In the gas phase, selenium has a first electron affinity of 2.02 eV as a free atom.

Tables give the first electron affinity of rubidium as 0.49 eV.